Mo₃Ni (space group Pm3̄m, No. 221)
functional: SCAN
average volume per atom: 14 A^3/atom

B1 TaC, at 10 GPa
functional: PBEsol
average volume per atom: 11 A^3/atom
lab value: TaC (Fm-3m) at ambient pressure: volume = 11.04 Å³/atom (diffraction)

LiTl2YCl6 (space group R-3)
functional: r2SCAN+rVV10
average volume per atom: 26 A^3/atom

Co₂Pa₂O₇ (space group Fd3̄m, No. 227)
functional: r2SCAN+U
average volume per atom: 13 A^3/atom

BaCo₂Ta₈Se₈ (space group P4₂/m, No. 84)
functional: PBEsol
average volume per atom: 33 A^3/atom

Ra₂Ba₃Br₁₀ (space group Amm2, No. 38)
functional: r2SCAN+rVV10
average volume per atom: 34 A^3/atom

Th₂PN₂ (space group C2/m, No. 12)
functional: r2SCAN
average volume per atom: 21 A^3/atom

Ga₂AlP₃ (space group P3m1, No. 156)
functional: PBEsol
average volume per atom: 20 A^3/atom

Li₂FeAlO₄ (space group I4̄2m, No. 121)
functional: r2SCAN
average volume per atom: 10 A^3/atom

K2SnS3 (space group Pnma)
functional: r2SCAN
average volume per atom: 29 A^3/atom

NaVO2F2 (space group I41md)
functional: r2SCAN+rVV10
average volume per atom: 11 A^3/atom
lab value: NaVO2F2 (P21): volume = 12.96 Å³/atom (diffraction)

Y₂C (space group R3̄m, No. 166), -3% biaxial strain parallel to (0001)
functional: PET-MAD-S 1.6 (machine-learned potential)
average volume per atom: 22 A^3/atom
lab value: unstrained Y2C (R-3m): volume = 22.71 Å³/atom (diffraction)